* CrB-type CaSi in Cmcm, -3% uniaxial strain along [100]: BEEF-vdW (remark: without LO-TO splitting) highest Γ-point phonon frequency 363 cm^-1; vs lab value: CaSi (Cmcm): highest zone-centre phonon 355.9 cm⁻¹ (film, micro-Raman at room temperature)
* LiH2I in Pmmn: BEEF-vdW (remark: without LO-TO splitting) highest Γ-point phonon frequency 4471 cm^-1
* Y4CS3 in I4/mmm: HSE06 (remark: without LO-TO splitting) highest Γ-point phonon frequency 461 cm^-1
* ordered Hg0.6Zn0.4Te in I-4m2, +2.4% [001] uniaxial strain, lateral dimensions fixed: BEEF-vdW (remark: doubtful: the differences between the cells may be largely numerical noise or rounding; without LO-TO splitting) highest Γ-point phonon frequency 163 cm^-1